Simulation summary

We ran PBEsol on cubic SrF2 in Fm-3m (started as Pnma) and found that its average linear CTE at 300 K is 18.05 10⁻⁶/K, its Grüneisen parameter at 300 K is 1.700 and its heat capacity Cp at 300 K is 69.84 J/(mol K). Experiment gives it a linear thermal expansion coefficient of 18.4 10⁻⁶/K (293 K), a Grüneisen parameter of 1.637 (fluorite, 295 K) and a heat capacity of 69.9 J/(mol K) (polycrystal, cast). We ran r²SCAN on CsCl-type FeSi and found that its average linear CTE at 300 K is 8.447 10⁻⁶/K, its Grüneisen parameter at 300 K is 2.010, its heat capacity Cp at 300 K is 42.16 J/(mol K) and its third-law entropy at 298.15 K is 36.88 J/(mol K). As measured, FeSi (P213) has a linear thermal expansion coefficient of 13 10⁻⁶/K (298 K), a heat capacity of 49.2 J/(mol K) (298 K) and a standard entropy of 11 cal/(mol K) (298 K). We ran PBEsol on K₄CdP₂ in R3̄m and found that its average linear CTE at 300 K is 25.99 10⁻⁶/K, its CTE perpendicular to c at 300 K is 34.32 10⁻⁶/K, its c-axis coefficient of thermal expansion (CTE) at 300 K is 9.330 10⁻⁶/K, its Grüneisen parameter at 300 K is 1.208, its heat capacity Cp at 300 K is 172.76 J/(mol K) and its third-law entropy at 298.15 K is 298.06 J/(mol K). When ordered GaAs₀.₂Sb₀.₈ in I4̄m2 is calculated with r²SCAN, the average linear CTE at 300 K is 6.052 10⁻⁶/K, the Grüneisen parameter at 300 K is 0.724, the heat capacity Cp at 300 K is 47.52 J/(mol K) and the third-law entropy at 298.15 K is 74.96 J/(mol K). When face-centered cubic Pd is calculated with PET-OMAD-S (machine-learned potential), the average linear CTE at 300 K is 13.07 10⁻⁶/K, the Grüneisen parameter at 300 K is 2.966, the heat capacity Cp at 300 K is 24.66 J/(mol K) and the third-law entropy at 298.15 K is 35.59 J/(mol K). Experimentally, Pd (Fm-3m) has a linear thermal expansion coefficient of 11.7 10⁻⁶/K (cold worked), a Grüneisen parameter of 2.2 (close-packed), a heat capacity of 25.98 J/(mol K) (298.15 K) and a standard entropy of 8.9 cal/(mol K) (298 K). We ran r²SCAN on B2 AlRu and found that its average linear CTE at 300 K is 7.585 10⁻⁶/K, its Grüneisen parameter at 300 K is 1.794, its heat capacity Cp at 300 K is 45.78 J/(mol K) and its third-law entropy at 298.15 K is 50.52 J/(mol K). We ran r²SCAN on ordered SiSe₀.₅S₁.₅ in C2 and found that its average linear CTE at 300 K is 9.345 10⁻⁶/K, its Grüneisen parameter at 300 K is 0.516, its heat capacity Cp at 300 K is 62.55 J/(mol K) and its third-law entropy at 298.15 K is 75.33 J/(mol K). We ran PET-OMAD-S (machine-learned potential) on B1 KCl and found that its average linear CTE at 300 K is 40.18 10⁻⁶/K, its Grüneisen parameter at 300 K is 1.633, its heat capacity Cp at 300 K is 51.50 J/(mol K) and its third-law entropy at 298.15 K is 84.28 J/(mol K). As measured, it has a linear thermal expansion coefficient of 36.6 10⁻⁶/K (300 K), a Grüneisen parameter of 1.6 (298 K, thermal expansion), a heat capacity of 51.7 J/(mol K) (rocksalt) and a standard entropy of 82.6 J/(mol K) (298.15 K, evaluated compilation). When zinc-blende GaSb in F-43m is calculated with PET-OMAD-S (machine-learned potential), the average linear CTE at 300 K is 6.458 10⁻⁶/K, the Grüneisen parameter at 300 K is 0.668, the heat capacity Cp at 300 K is 47.86 J/(mol K) and the third-law entropy at 298.15 K is 78.82 J/(mol K). In the lab, GaSb (F-43m) shows a linear thermal expansion coefficient of 6.7 10⁻⁶/K (300 K), a Grüneisen parameter of 0.75 (high-temperature value, thermal expansion), a heat capacity of 48 J/(mol K) and a standard entropy of 18.18 cal/(mol K) (298.15 K). We ran r²SCAN on Ag₂PdSn in P4/mmm and found that its average linear CTE at 300 K is 21.18 10⁻⁶/K, its Grüneisen parameter at 300 K is 3.094, its heat capacity Cp at 300 K is 104.48 J/(mol K) and its third-law entropy at 298.15 K is 181.24 J/(mol K). We ran PET-OMAD-S (machine-learned potential) on WGe₃O₈ in Immm and found that its average linear CTE at 300 K is 8.307 10⁻⁶/K, its Grüneisen parameter at 300 K is 1.563, its heat capacity Cp at 300 K is 228.5 J/(mol K) and its third-law entropy at 298.15 K is 202.1 J/(mol K). We ran r²SCAN on hcp Re and found that its average linear CTE at 300 K is 5.844 10⁻⁶/K, its Grüneisen parameter at 300 K is 2.506, its heat capacity Cp at 300 K is 24.89 J/(mol K) and its third-law entropy at 298.15 K is 37.27 J/(mol K). As measured, it has a linear thermal expansion coefficient of 6.8 10⁻⁶/K (hcp), a Grüneisen parameter of 2.44, a heat capacity of 25.5 J/(mol K) (293 to 373 K) and a standard entropy of 36.9 J/(mol K) (298.15 K, evaluated compilation). We ran PET-OMAD-S (machine-learned potential) on SrRu₂P₂ in I4/mmm and found that its average linear CTE at 300 K is 9.996 10⁻⁶/K, its Grüneisen parameter at 300 K is 1.040, its heat capacity Cp at 300 K is 111.80 J/(mol K) and its third-law entropy at 298.15 K is 139.40 J/(mol K). We ran r²SCAN on ordered Ti₃Al₀.₅Ga₀.₅C in Fm3̄m and found that its average linear CTE at 300 K is 6.588 10⁻⁶/K, its Grüneisen parameter at 300 K is 1.336, its heat capacity Cp at 300 K is 105.20 J/(mol K) and its third-law entropy at 298.15 K is 115.65 J/(mol K). When SrPd₂As₂ in Fmmm is calculated with PET-OMAD-S (machine-learned potential), the average linear CTE at 300 K is 16.51 10⁻⁶/K, the Grüneisen parameter at 300 K is 2.051, the heat capacity Cp at 300 K is 124.20 J/(mol K) and the third-law entropy at 298.15 K is 206.35 J/(mol K). In the lab, SrPd2As2 (I4/mmm) shows a heat capacity of 124 J/(mol K) (300 K, relaxation calorimetry). We ran r²SCAN on Si2SO3 in C2 and found that its average linear CTE at 300 K is 8.985 10⁻⁶/K, its Grüneisen parameter at 300 K is 0.495, its heat capacity Cp at 300 K is 96.78 J/(mol K) and its third-law entropy at 298.15 K is 96.72 J/(mol K). When Bi₂O₂Se in I4/mmm is calculated with PBEsol, the average linear CTE at 300 K is 18.22 10⁻⁶/K, the Grüneisen parameter at 300 K is 2.292, the heat capacity Cp at 300 K is 116.50 J/(mol K) and the third-law entropy at 298.15 K is 172.15 J/(mol K). Experimentally, it has a linear thermal expansion coefficient of 28.2 10⁻⁶/K (along c, 298 to 398 K, X-ray diffraction) and a standard entropy of 179.9 J/(mol K) (298 K, temperature dependence of measured decomposition pressure). We ran PBEsol on ReOs in Pmma and found that its average linear CTE at 300 K is 4.835 10⁻⁶/K, its Grüneisen parameter at 300 K is 2.181, its heat capacity Cp at 300 K is 48.88 J/(mol K) and its third-law entropy at 298.15 K is 66.94 J/(mol K). When MgGeP₂ in I4̄2d is calculated with r²SCAN, the average linear CTE at 300 K is 4.063 10⁻⁶/K, the Grüneisen parameter at 300 K is 0.536, the heat capacity Cp at 300 K is 86.76 J/(mol K) and the third-law entropy at 298.15 K is 100.52 J/(mol K). When zinc blende GaP is calculated with PET-OMAD-S (machine-learned potential), the average linear CTE at 300 K is 4.801 10⁻⁶/K, the Grüneisen parameter at 300 K is 0.625, the heat capacity Cp at 300 K is 44.02 J/(mol K) and the third-law entropy at 298.15 K is 54.30 J/(mol K). Experimentally, GaP (F-43m) has a linear thermal expansion coefficient of 5.3 10⁻⁶/K (zincblende, 300 K), a Grüneisen parameter of 0.76 (high-temperature value, thermal expansion), a heat capacity of 43.64 J/(mol K) and a standard entropy of 51 J/(mol K) (cubic). When Fe in Fm3̄m is calculated with LDA (remark: doubtful), the average linear CTE at 300 K is 8.532 10⁻⁶/K, the Grüneisen parameter at 300 K is 2.152, the heat capacity Cp at 300 K is 24.10 J/(mol K) and the third-law entropy at 298.15 K is 25.72 J/(mol K). When Fe (Im-3m) is measured, the linear thermal expansion coefficient is 11.8 10⁻⁶/K (298 K) and the standard entropy is 27.3 J/(mol K) (298.15 K, evaluated compilation). When Fe (bcc, Im-3m) is measured, the Grüneisen parameter is 1.6. When Fe (phase not stated) is measured, the heat capacity is 25.1 J/(mol K) (average specific heat). We ran PBEsol on Ag₃Sn in Pm3̄m and found that its average linear CTE at 300 K is 20.77 10⁻⁶/K, its Grüneisen parameter at 300 K is 2.779, its heat capacity Cp at 300 K is 103.88 J/(mol K) and its third-law entropy at 298.15 K is 184.88 J/(mol K). Measurements on Ag3Sn (Pmmn) find a linear thermal expansion coefficient of 21 10⁻⁶/K (298 to 333 K) and a standard entropy of 187.5 J/(mol K) (298.15 K, solid-state EMF at 327-427 K). When HfSi in Fm3̄m is calculated with PBEsol, the average linear CTE at 300 K is 6.932 10⁻⁶/K, the Grüneisen parameter at 300 K is 1.329, the heat capacity Cp at 300 K is 45.10 J/(mol K) and the third-law entropy at 298.15 K is 58.34 J/(mol K). We ran PET-OMAD-S (machine-learned potential) on Ru2AlGa in P4/mmm and found that its average linear CTE at 300 K is 9.444 10⁻⁶/K, its Grüneisen parameter at 300 K is 2.046, its heat capacity Cp at 300 K is 93.00 J/(mol K) and its third-law entropy at 298.15 K is 114.36 J/(mol K).